triclinic C12H8Br2CuN2O5 (P-1) was studied in r²SCAN+rVV10, where its volume equals 11.1 Å³ per atom.
Within r²SCAN+rVV10, CoPt7 (Fm-3m) is found to have a volume of 14.8 Å³ per atom.
In experiments on C26H16 (P-1) at ambient pressure, the volume is 9.28 Å³/atom (123 K, diffraction). Within LDA, triclinic C26H16 (P-1) (under an applied pressure of 2 GPa) is found to have a volume of 7.6 Å³ per atom.
Within PBEsol, orthorhombic Ti2W2Co2CuPt (Fmmm) is found to have a volume of 13.4 Å³ per atom.
orthorhombic V3C (C2221) was studied in r²SCAN, where its volume equals 11.6 Å³ per atom.
tetragonal Co6LiZnGa4 (I4/mmm) (+1% isotropic strain within the (100) plane) was studied in HSE06, where its volume equals 11.5 Å³ per atom.
Mg5O4Te (Cmcm) was studied in r²SCAN, where its volume equals 14.8 Å³ per atom.
orthorhombic ordered ScHf0.25Zr0.75 (Pmn21) was studied in r²SCAN, where its volume equals 23.8 Å³ per atom.
In the lab, unstrained SrZnF4 (I41/a) shows a volume of 14.42 Å³/atom (diffraction). SrZnF4 (I41/a) (+0.5% biaxial strain in the (100) plane) was studied in CHGNet 0.3.0 (machine-learned potential), where its volume equals 15.1 Å³ per atom.
orthorhombic Pd3Ag2Sb (Cmmm) was studied in r²SCAN, where its volume equals 16.8 Å³ per atom.
Within r²SCAN, tetragonal SrRhIrGa2 (I-4m2) is found to have a volume of 19.2 Å³ per atom.
orthorhombic Ba2Nb2O5 (Cmcm) was studied in r²SCAN, where its volume equals 15.1 Å³ per atom.
VCr3Si (R3m) was studied in r²SCAN, where its volume equals 12.4 Å³ per atom.
Within r²SCAN+rVV10, C9H14BrNO (Cc) is found to have a volume of 8.4 Å³ per atom.
YBiO4 (P2/c) was studied in r²SCAN+rVV10, where its volume equals 13.0 Å³ per atom.
Within EAM (force field), tetragonal FePdNi (I4mm) is found to have a volume of 12.6 Å³ per atom.
tetragonal GaCu2Ag (P4/mmm) was studied in PBEsol, where its volume equals 13.5 Å³ per atom.
Experiment gives CuAl2O4 (Fd-3m) a volume of 9.33 Å³/atom (diffraction). CuAl2O4 (P1) was studied in r²SCAN+U, where its volume equals 9.4 Å³ per atom.
Within r²SCAN, MgHfZn3 (Cmcm) is found to have a volume of 16.9 Å³ per atom.
Within PBEsol, tetragonal Al2LaPtGa (I4mm) is found to have a volume of 19.7 Å³ per atom.
monoclinic YSc2Hf3N6 (C2/m) was studied in PBEsol, where its volume equals 11.7 Å³ per atom.
Within HSE06, orthorhombic ZrRhPdAg (Pmmm) is found to have a volume of 16.2 Å³ per atom.
cubic WCu3 (Pm-3m) was studied in AM05, where its volume equals 12.7 Å³ per atom.
orthorhombic Ti3TaFe2NiIrAs4 (P2221) was studied in r²SCAN, where its volume equals 15.4 Å³ per atom.
Within r²SCAN+rVV10, monoclinic CuAlSn2O6 (Pc) is found to have a volume of 12.4 Å³ per atom.
Within rigid-ion Morse (force field), cubic nickel orthogermanate (Fd-3m) (+2% isotropic strain within the (001) plane) is found to have a volume of 10.3 Å³ per atom.
Within r²SCAN, tetragonal Ti2OsPtSb2 (I-42d) is found to have a volume of 19.6 Å³ per atom.
Within r²SCAN+rVV10, monoclinic SrCa2Ni3Si6 (C2/m) is found to have a volume of 17.8 Å³ per atom.
Within r²SCAN, rhombohedral Ni4Sb3Te5 (R3) is found to have a volume of 21.4 Å³ per atom.
Within r²SCAN+SOC, tetragonal Ir3In2Al (P4/mmm) (+2.4% isotropic strain within the (001) plane) is found to have a volume of 15.9 Å³ per atom.
tetragonal Pt5GeP (P4/mmm) was studied in r²SCAN+rVV10, where its volume equals 15.1 Å³ per atom.
rhombohedral Rb4NaCe3Te8 (R-3m) was studied in r²SCAN+rVV10, where its volume equals 38.6 Å³ per atom.